{"formula": "antifluorite Li2Te", "sg": "#225", "xc": "GGA-PBE", "theoretical energy band gap [eV]": 2.47}
{"formula": "Na2Mn2MoN4", "sg": "#121", "xc": "HSE", "theoretical energy band gap [eV]": 1.88}
{"formula": "Mg2ZrCl2F6", "sg": "#12", "xc": "HSE", "theoretical energy band gap [eV]": 5.78}
{"formula": "antifluorite K2Se", "sg": "Fm-3m", "xc": "GW (G₀W₀@PBE)", "theoretical energy band gap [eV]": 3.81}
{"formula": "LiMgAlH6", "sg": "P321", "xc": "an optimally tuned hybrid", "theoretical energy band gap [eV]": 5.97}
{"formula": "RaSr3", "sg": "Fm-3m", "xc": "r²SCAN", "theoretical energy band gap [eV]": 0.00}
{"formula": "SnP6S", "sg": "#8", "xc": "HSE", "theoretical energy band gap [eV]": 0.00}
{"formula": "K3Na(SO4)2", "sg": "#164", "xc": "r²SCAN", "theoretical energy band gap [eV]": 6.37}
{"formula": "NaTlF2", "sg": "Pbcm", "xc": "HSE", "theoretical energy band gap [eV]": 4.80}
{"formula": "calcite CaCO3", "sg": "R-3c", "xc": "HSE06@PBE", "theoretical energy band gap [eV]": 7.19}
{"formula": "CaHfNi4Si4", "sg": "#12", "xc": "PW91", "theoretical energy band gap [eV]": 0.00}
{"formula": "CuInSi2As4", "sg": "#82", "xc": "HSE", "theoretical energy band gap [eV]": 1.33}
{"formula": "In3AlP4 (11-20) surface", "sg": "#156", "case": "8.1 Å slab", "measured": "In3AlP4 (alloy, P63mc): band gap 2.05 eV (nanostructure, 300 K, cathodoluminescence)", "xc": "PBEsol+D3", "theoretical energy band gap [eV]": 1.78}
{"formula": "TaHf2N3", "sg": "#187", "case": "lattice parameters set to TaNb2N3 values", "xc": "AM05", "theoretical energy band gap [eV]": 0.00}
{"formula": "Y2Os5B2", "sg": "#166", "xc": "GGA-PBE", "theoretical energy band gap [eV]": 0.00}
{"formula": "Al5Si5C4N6", "sg": "#156", "xc": "r²SCAN", "theoretical energy band gap [eV]": 0.00}
{"formula": "InAl2P2As", "sg": "#156", "xc": "r²SCAN", "theoretical energy band gap [eV]": 1.70}
{"formula": "TiVSi2", "sg": "#123", "xc": "r²SCAN", "theoretical energy band gap [eV]": 0.00}
{"formula": "GaBAs2", "sg": "#115", "case": "(001) in-plane biaxial strain of +1%", "xc": "PBEsol0", "theoretical energy band gap [eV]": 1.70}
{"formula": "GaB4O6N", "sg": "P63mc", "xc": "HSE", "theoretical energy band gap [eV]": 7.69}
{"formula": "InAlO3", "sg": "#167", "case": "lattice parameters set to YAlO3 values", "xc": "PW91", "theoretical energy band gap [eV]": 1.68}
{"formula": "Li2TlFeF6", "sg": "#148", "xc": "r2SCAN+U", "theoretical energy band gap [eV]": 3.29}
{"formula": "GaAsO3", "sg": "R3m", "xc": "HSE", "theoretical energy band gap [eV]": 4.58}
{"formula": "zincblende GaP", "sg": "#216", "case": "(001) in-plane biaxial strain of +0.75%", "measured": "GaP (F-43m): band gap 2.24 eV (p-type)", "xc": "PBEsol0", "theoretical energy band gap [eV]": 2.75}